Computed values

Li2 Mn1 Sn1 (F-43m) by r2SCAN meta-GGA → calculated minimum vertical gap between the valence and conduction bands 0.35 eV
Rb2Ge2O3 (R-3m) by HSE06 hybrid DFT → calculated minimum vertical gap between the valence and conduction bands 2.15 eV, calculated density 4.12 g/cc
fcc lanthanum trihydride by HSE06 hybrid DFT → calculated minimum vertical gap between the valence and conduction bands 0.42 eV, calculated density 5.50 g/cc, E_hull (compound itself excluded from the hull) 12 meV atom⁻¹; vs measured: optical gap = 1.87 eV, density = 5.36 g/cm³ (face-centred cubic)
Th2I5BrCl2 (P1) by HSE06 hybrid DFT → calculated minimum vertical gap between the valence and conduction bands 2.98 eV
tetragonal bismuth oxybromide (P4/nmm) by HSE06 hybrid DFT → calculated minimum vertical gap between the valence and conduction bands 3.28 eV; vs measured: smallest direct gap = 3.0 eV (293 K, optical absorption)
orthorhombic-II zirconia by PBE0 → calculated minimum vertical gap between the valence and conduction bands 5.25 eV, calculated density 6.82 g/cc; vs measured: ZrO2 (monoclinic, P21/c): smallest direct gap = 5.3 eV (electron energy loss spectroscopy); ZrO2 (phase not stated): density = 5.9 g/cm³ (ceramic, printed as specific gravity)
Be2 Mg1 N2 (P-3m1) by HSE06 hybrid DFT → calculated minimum vertical gap between the valence and conduction bands 6.60 eV
O7 Si1 V2 (P42/m) by r²SCAN+U → calculated minimum vertical gap between the valence and conduction bands 3.72 eV